Calculated properties

formula	symmetry	system	theory	remark	result	observed
ordered Ga1.5Al0.5O3	P-1	H in an interstitial position (H_i), growth conditions giving the lowest defect formation energy	r2SCAN with HSE06 band edges	-	energy of formation for net charge +1 with the electron chemical potential at the VBM -1.83 eV; energy of formation for net charge -1 with the electron chemical potential at the VBM 6.47 eV	-
La4SiSbSe2	P2/m	-	r2SCAN+rVV10	-	DOS(E_F) (with SOC) 0.29 per eV per atom	-
low kalsilite (AlKSiO4)	-	-	r2SCAN shifted to the HSE06 gap	-	lowest photon energy with direct absorption coefficient α_dir ≥ 1 μm⁻¹ 7.83 eV; computed absorption onset relative to the band gap 1.48 eV; lowest photon energy with direct absorption coefficient α_dir ≥ 10 μm⁻¹ 8.26 eV; linear absorption coefficient (direct transitions, 589 nm) 0.00 per μm; ideal solar cell efficiency for a 0.5 μm thick absorber with direct absorption only 0.0 %	-
CdTlSb(010) surface	Pnma	9.9 Å thin film	HSE06	-	computed band gap 0.78 eV	-
SnZnNa2Se4	Fmm2	-	r2SCAN	-	hole effective mass m_h* harmonically averaged over directions 0.738 m_0; total energy with respect to the I-42m configuration with 100% unlike-atom pairs 23.21 meV/atom	-
double perovskite Ti2MnCaO6	P4_2mc	calculated at 600 K	r2SCAN+U	-	lattice contribution to the thermal conductivity along a within one grain of size 100 nm 2.6 W m⁻¹ K⁻¹; single-grain lattice thermal conductivity κ_l (b axis, 100 nm grain) 2.6 W m⁻¹ K⁻¹; lattice contribution to the thermal conductivity along c within one grain of size 100 nm 2.1 W m⁻¹ K⁻¹	-
HfTe4	P4/mcc	-	PBEsol with spin–orbit coupling	-	electron-phonon coupling parameter λ_ep 0.26; proportion of the total e-ph coupling strength λ carried by the three lowest-lying branches 25 %; superconducting critical temperature T_c 0.00 K; superconducting critical temperature T_c (anisotropic calculation) 0.00 K; phonon-enhanced Sommerfeld coefficient 4.1 mJ/(K² mol of formula units); Fermi-level density of states g(E_F) summed over spin 0.28 per eV per atom	-
CuScMg	P-62m	using the MgScRh cell parameters	PBEsol	-	electron-phonon resistivity at 300 K 42.3 uOhm cm	-
Sr4Ag3Ge	Pmm2	-	r2SCAN	-	first-neighbor distance r(Ag–Ge) 2.74 angstrom; nearest-neighbour spacing d(Ag–Ag) 2.82 angstrom; first-neighbor distance r(Sr–Ag) 3.22 angstrom; first-neighbor distance r(Sr–Ge) 3.24 angstrom	-
GaSc6Si2	Immm	-	r2SCAN	-	maximum local spin magnetic moment μ_spin within a sphere 0.16 μ_B	-
L21 SnZrNi2	-	-	r2SCAN	metallic, and in good metals electrons carry most of the heat	electronic thermal conductivity from the Wiedemann–Franz law at 300 K 13 W m⁻¹ K⁻¹; ratio of bulk to shear moduli (K/G) 3.00; longitudinal acoustic velocity 5.15 km/s; transverse speed of sound 2.47 km/s; mean sound velocity v_m 2.78 km/s; θ_Debye 333 K; minimum lattice contribution to the thermal conductivity 0.91 W m⁻¹ K⁻¹	Debye temperature 318 K (calorimetric, low-temperature specific heat)
MnPaAsO6	P-31c	-	r2SCAN+U	-	distance to the convex hull 198 meV/atom; density 6.89 g/cm^3; ΔH_f (incl. SOC) -2.423 eV/atom	-
In3AsSe3	Cm	Cl-for-Se substitution (Cl_Se), 2a site at (0.18, 0, 0.09)	HSE06	-	charge-state transition level (+1/0) referenced to the VBM 0.89 eV; charge-state transition level (+1/0) under the CBM 0.01 eV	-
PdZrSi	Pnma	neutral Si on the Pd site (Si_Pd), 24-atom host supercell	HSE06	-	computed energy separation between the highest filled and lowest empty states 0.000 eV	-
Al4PdBa2Si3	P-4m2	-	r2SCAN	-	ε′(633 nm) 1.8; optical dielectric constant (imaginary part, 633 nm) 16	-
IGZO	P2/m	vacancy–Sn complex (V_In–Sn_In), ordered arrangement of the alloy atoms	HSE06	Sn_In–v_In(+2) can rearrange into a lower defect; the host may rearrange around Sn_In–v_In(+2); a lower state of Sn_In–v_In(+2) may be missing; the host may rearrange around v_In(0)	complex binding energy (E_F at the VBM, positive = bound) 0.77 eV	-